{"compound": "C13H18N4O3S", "space_group": "#2", "method": "HSE06", "calculated minimum direct band gap [eV]": 3.36, "calculated SOC-corrected band gap [eV]": 3.35}
{"compound": "BiMg2NaSe", "space_group": "#14", "method": "HSE06", "calculated minimum direct band gap [eV]": 1.77}
{"compound": "IrCs2Cl5F", "space_group": "#107", "method": "HSE06", "calculated minimum direct band gap [eV]": 1.55}
{"compound": "HgRa3Ge2O8", "space_group": "#164", "method": "HSE06", "calculated minimum direct band gap [eV]": 3.46, "calculated SOC-corrected band gap [eV]": 3.20, "calculated SOC-corrected minimum direct gap [eV]": 3.41}
{"compound": "FeSe", "space_group": "P2/c", "method": "HSE06", "calculated minimum direct band gap [eV]": 1.19}
{"compound": "RbGa(SeO3)(SeO4)", "space_group": "R-3m", "method": "HSE06", "calculated minimum direct band gap [eV]": 4.50, "calculated SOC-corrected band gap [eV]": 4.46}
{"compound": "AgCe2Na3Se6", "space_group": "#12", "method": "HSE06", "calculated minimum direct band gap [eV]": 1.58, "calculated SOC-corrected band gap [eV]": 1.43}
{"compound": "InZnCdOF5", "space_group": "#14", "method": "HSE06", "calculated minimum direct band gap [eV]": 3.20}
{"compound": "Na3WN3", "space_group": "P21/c", "system": "no spin", "method": "r2SCAN", "calculated minimum direct band gap [eV]": 1.28}
{"compound": "TiLiCsO3", "space_group": "#63", "method": "HSE06", "calculated minimum direct band gap [eV]": 5.18, "calculated SOC-corrected band gap [eV]": 5.06}
{"compound": "SrBa2Na3As2P", "space_group": "#38", "method": "HSE06", "calculated minimum direct band gap [eV]": 1.62, "calculated SOC-corrected band gap [eV]": 1.60}
{"compound": "TiSbPoO6", "space_group": "#149", "method": "HSE06", "calculated minimum direct band gap [eV]": 0.58}
{"compound": "BaGa2GeS6", "space_group": "P1", "measured": "BaGa2GeS6 (alloy, R3): band gap 3.23 eV; BaGa2GeS6 (trigonal, R3): band gap 3.26 eV, density 3.89 g/cm³ (calculated from lattice parameters, X-ray)", "method": "HSE06+D3", "calculated minimum direct band gap [eV]": 3.80, "calculated SOC-corrected band gap [eV]": 3.67, "crystallographic density D_x [g/cm^3]": 4.04, "energy above the convex hull of competing phases [meV atom⁻¹]": -22}
{"compound": "Ca2SnGeN4", "space_group": "Pmn21", "method": "HSE06", "calculated minimum direct band gap [eV]": 2.15, "calculated SOC-corrected band gap [eV]": 2.10, "calculated SOC-corrected minimum direct gap [eV]": 2.15}
{"compound": "Ni2Na2B12O21", "space_group": "#15", "method": "HSE06", "calculated minimum direct band gap [eV]": 5.44}
{"compound": "Mg2CdPuO6", "space_group": "R3", "method": "HSE06", "calculated minimum direct band gap [eV]": 2.58}
{"compound": "C14H12BrNO", "space_group": "#4", "method": "HSE06", "calculated minimum direct band gap [eV]": 3.83, "calculated SOC-corrected band gap [eV]": 3.77}
{"compound": "K2GeO2", "space_group": "P-1", "method": "HSE06", "calculated minimum direct band gap [eV]": 2.71, "calculated SOC-corrected band gap [eV]": 2.71}
{"compound": "MnY6Si2S14", "space_group": "#143", "method": "HSE06", "calculated minimum direct band gap [eV]": 2.61}
{"compound": "Bi6WO12", "space_group": "R-3", "method": "GW (G0W0@r²SCAN)", "calculated minimum direct band gap [eV]": 3.84, "Z factor at the valence band edge": 0.76, "quasiparticle weight at the conduction band minimum": 0.78, "calculated SOC-corrected band gap [eV]": 3.08, "calculated SOC-corrected minimum direct gap [eV]": 3.49}
{"compound": "In4YNaS8", "space_group": "#160", "method": "r2SCAN", "calculated minimum direct band gap [eV]": 1.04}
{"compound": "Ba2KIO6", "space_group": "#148", "method": "HSE06", "calculated minimum direct band gap [eV]": 5.06, "calculated SOC-corrected band gap [eV]": 4.84, "calculated SOC-corrected minimum direct gap [eV]": 5.07}
{"compound": "InLiS2", "space_group": "#33", "system": "at the r2SCAN geometry", "measured": "band gap 3.57 eV (298 K)", "method": "HSE06 with spin-orbit coupling", "calculated minimum direct band gap [eV]": 3.29}
{"compound": "ordered VBr0.5Cl1.5", "space_group": "#12", "method": "r²SCAN+U+rVV10", "calculated minimum direct band gap [eV]": 3.16}